| formula | space group | theory | constant-volume heat capacity at 50 K [J/(mol K)] | constant-volume heat capacity at 100 K [J/(mol K)] | constant-volume heat capacity at 200 K [J/(mol K)] | constant-volume heat capacity at 298 K [J/(mol K)] | constant-volume heat capacity at 600 K [J/(mol K)] | constant-volume heat capacity at 1000 K [J/(mol K)] | experimental value |
|---|---|---|---|---|---|---|---|---|---|
| RhTeCl | C2/m, No. 12 | r²SCAN+rVV10 | 20.1 | 46.8 | 65.7 | 70.5 | 73.8 | 74.4 | - |
| B2 LaMg | Pm-3m | r2SCAN | 22.2 | 37.4 | 46.0 | 48.0 | 49.4 | 49.8 | - |
| AgAlP2Se6 | C2, No. 5 | r²SCAN+rVV10 | 86 | 153 | 207 | 227 | 243 | 247 | - |
| Mg5Te4S | I-4m2, No. 119 | r²SCAN+rVV10 | 83 | 150 | 213 | 231 | 245 | 248 | - |
| alpha-LiAlH4 | P21/c | r2SCAN | 11.4 | 30.0 | 57.6 | 76.8 | 109.8 | 129.6 | heat capacity 83.2 J/(mol K) (single crystal, 298 K) |
| Pr2TiO5 | Pnma, No. 62 | r2SCAN | 25.6 | 68.0 | 128.0 | 157.6 | 186.4 | 194.4 | - |
| In4GeS3 | I4/mmm | r2SCAN | 84.0 | 150.4 | 184.8 | 192.8 | 197.6 | 199.2 | - |
| Rh2O3(II)-type Ga2O3 | - | r2SCAN | 8.0 | 31.0 | 70.5 | 92.5 | 115.0 | 121.0 | Ga2O3 (C2/m): heat capacity 91.8 J/(mol K) (298 K) |
| K2Cd(CO3)2 | R-3m, No. 166 | r2SCAN | 52 | 114 | 163 | 188 | 234 | 256 | - |
| zinc blende BeSe | - | r2SCAN | 7.2 | 18.0 | 32.0 | 39.4 | 46.8 | 48.8 | - |
| Rb2LiAsO4 | Cmc21, No. 36 | r2SCAN | 52.8 | 90.4 | 132.8 | 156.8 | 184.8 | 193.6 | - |
| Mg4TeSe3 | R3m, No. 160 | r²SCAN+rVV10 | 60.8 | 116.8 | 168.8 | 184.0 | 195.2 | 198.4 | - |
| GeP | R-3m, No. 166 | r²SCAN+rVV10 | 10.8 | 22.8 | 37.8 | 43.6 | 48.2 | 49.2 | GeP (C2/m): heat capacity 44.36 J/(mol K) (298.15 K, low-temperature calorimetry) |
| BiMgO3 | R3, No. 146 | r2SCAN | 16.0 | 42.0 | 82.0 | 100.5 | 117.5 | 122.0 | - |
| TaOI2 | C2/m | r²SCAN+rVV10 | 35.6 | 64.4 | 84.0 | 90.8 | 96.8 | 98.8 | - |
| Yb2IrIn8 | P4/mmm, No. 123 | r2SCAN | 147 | 229 | 262 | 268 | 273 | 274 | - |
| Y3Mg7Ru | P63/mmc, No. 194 | r2SCAN | 80 | 180 | 243 | 260 | 271 | 273 | - |
| MgTaNbO6 | P21212, No. 18 | r2SCAN | 18.0 | 59.4 | 127.8 | 164.7 | 205.2 | 216.9 | - |
| AgTeF6 | Fm-3m | r2SCAN | 68.8 | 120.8 | 164.0 | 180.8 | 194.4 | 197.6 | - |
| Zr2Br3Cl3 | P-62m, No. 189 | r²SCAN+rVV10 | 76.8 | 134.4 | 176.8 | 188.0 | 196.8 | 198.4 | - |
| BaAgAuSnSe4 | C2, No. 5 | r²SCAN+rVV10 | 103.2 | 155.2 | 185.6 | 192.8 | 197.6 | 199.2 | - |
| Ba2PtSe | R-3m | r²SCAN+rVV10 | 63.2 | 87.6 | 96.4 | 98.4 | 99.2 | 99.6 | - |
| Na2Zn2Si2O7 | Ama2, No. 40 | r2SCAN | 39 | 104 | 186 | 231 | 291 | 311 | - |
| K3Gd(PO4)2 | P21/m | r2SCAN | 57 | 136 | 211 | 253 | 312 | 335 | - |